DFT results

Ga2AuLa3 [P4/mmm], (110) slab, thickness t = 10.6 Å; PBEsol; surface energy γ: 0.9 J m-2
Cm(NO3)(OH)2 [P21]; r2SCAN+rVV10; ΔHf: -1.6 eV/atom
orthorhombic HfCaO3 [Pnma], temp. 600 K; r2SCAN; lattice thermal conductivity κL: 2.7 W/m-K; lattice contribution to thermal conductivity in the isotopically pure limit: 2.7 W/m-K; lattice thermal conductivity at a grain size of 100 nm: 2.3 W/m-K; lattice heat diffusivity: 0.87 mm²/s; constant-volume volumetric heat capacity ρc_v: 3.06 MJ/(m³ K); heat-capacity-weighted mean anharmonic linewidth relative to frequency (%): 5.6
CoS [F-43m]; LDA; average volume per atom: 14 Å^3/atom [expt.: CoS (P63/mmc): volume = 12.66 Å³/atom (diffraction)]
trigonal SnS2 (0001) with a trigonal SrMg2Bi2 (0001) overlayer; r2SCAN+rVV10; ideal work of separation (W_sep): 0.464 J m-2; shortest interatomic distance across the interface: 2.58 Å; interface dipole potential: -1.20 eV
PaZnCl6 [C2/m]; r2SCAN+rVV10 shifted to the HSE06 gap; photon energy at which the direct absorption coefficient reaches 1 μm⁻¹: 4.60 eV; calculated onset–gap separation (E_onset − E_gap): 1.59 eV; photon energy at which the direct absorption coefficient reaches 10 μm⁻¹: 6.12 eV; α_dir(589 nm): 0.00 per μm; photovoltaic efficiency limit of a 0.5 μm film from direct optical transitions: 0.7 %
B2 CsCl, (321) slab, terminated by a half-occupied layer of CsCl, with CsCl beneath, from the bulk band edges; HSE06; surface electron affinity: -0.1 eV
TaIrO4 [I41md]; r2SCAN; √⟨u²⟩ per Cartesian component for Ir at 298 K: 0.050 Å; √⟨u²⟩ per Cartesian component for Ta at 298 K: 0.060 Å; √⟨u²⟩ per Cartesian component for O at 298 K: 0.072 Å
CrMnY2O6 [P21/c], (111) slab, O-terminated, with 3 O beneath, from the bulk band edges; HSE06; surface ionization potential: 6.3 eV
ZnPdHf [P4/mmm]; r2SCAN; calculated bandgap: 0.0 eV
orthorhombic Sb2S3 (100) with a hexagonal MnAs (10-10) overlayer; r2SCAN+rVV10; shortest interatomic distance across the interface: 2.52 Å; interface dipole potential: 0.503 eV
BiCdS2Cl [Pnma]; HSE06; ε_inf: 6.84; refractive index: 2.62; birefringence: 0.382; sub-bandgap reflectance: 0.200; electronic contribution to the polarizability: 19.1 Å³ per formula unit
MgRbP [P4/nmm]; PBEsol; εs: 11
FeZnGe2O6 [C2/c]; r2SCAN+U; energy offset ΔE to the next same-spin valence band: 0.16 eV
antiperovskite InCe3C; r2SCAN; rigidity modulus: 45.7 GPa; elastic modulus: 108 GPa; negative ratio of transverse to axial strain: 0.18; mass per unit volume: 7.08 g/cm3; bulk modulus of elasticity: 56.6 GPa; universal elastic anisotropy index: 0.06
Fe3CoN4 [P-43m]; AM05; density of electronic states g(E) within roughly 0.2 eV on either side of the Fermi level: 0.530 states/eV per atom